DFT results

Crystal, Space group, experiment, Theory, Atomic volume [Å³ per atom]
monoclinic Ca₂GeN₄Si, Cm, -, hybrid DFT (HSE06), 12.5
hexagonal SiSn, P6̄m2, -, GFN1-xTB (tight binding), 27.2
tetragonal TaW₃, P4₂/mmc, -, MACE-MPA-0 (machine-learned potential), 16.8
CaWO4, I41/a, volume 13.03 Å³/atom (diffraction), DFT (PBEsol), 12.8
orthorhombic CsSe₆Zr₂, Immm, -, r2SCAN+rVV10, 26.5
α-ThSi2-type LaSi2, I41/amd, -, PET-OMAD-S (machine-learned potential), 20.9
Lu2CdSe4, P2/c, -, r2SCAN+rVV10, 26.6
rhombohedral CdHgSSe, R3m, -, PBE+D3, 27.4